Formula, Space group, System, lab value, Method, Remark, Result
MnP4O12, C2/c, -, -, r²SCAN+U, -, splitting between the top valence band and the next same-spin band 0.10 eV
RbGeTaS5, P-1, -, -, r²SCAN+rVV10, -, mean Rb Bader volume 28.1 Å³; mean Ge Bader volume 12.4 Å³; mean Ta Bader volume 12.1 Å³; mean S Bader volume 29.1 Å³
LiSr2SiO4F, P21/m, CB electrons, -, r²SCAN with spin–orbit coupling, -, "Seebeck coefficient (1e+18 cm⁻³ doping, 600 K) -491 μV K⁻¹; Seebeck coefficient (1e+19 cm⁻³ doping, 600 K) -296 μV K⁻¹; Seebeck coefficient (1e+20 cm⁻³ doping, 600 K) -122 μV K⁻¹"
ScNiSn, F-43m, -, ScNiSn (Pnma): volume = 18.03 Å³/atom (diffraction), vdW-DF3-opt1, -, atomic volume 19 Å³/atom
RbGe3As3, Pnma, "Si(As), site 4c at 0.04 0.25 0.87, in the growth that favours it most", -, r²SCAN+rVV10 with HSE06 band edges, -, E_form at the VBM (q = 0) 1.31 eV; E_form at the VBM (q = -1) 1.37 eV
SnWO5, Amm2, -, -, r2SCAN, doubtful, softest optical mode frequency at q = 0 (negative if unstable) -237.7 cm⁻¹
V4Mo2O13, P1, -, -, r²SCAN+U, -, formation enthalpy -2.2 eV atom⁻¹
Y3IrO7, P21/m, -, -, r2SCAN, -, second-order elastic constant C44 74.9 GPa; second-order elastic constant C55 73.0 GPa; second-order elastic constant C66 95.8 GPa; second-order elastic constant C15 -12.1 GPa; second-order elastic constant C25 -26.6 GPa; second-order elastic constant C35 -28.3 GPa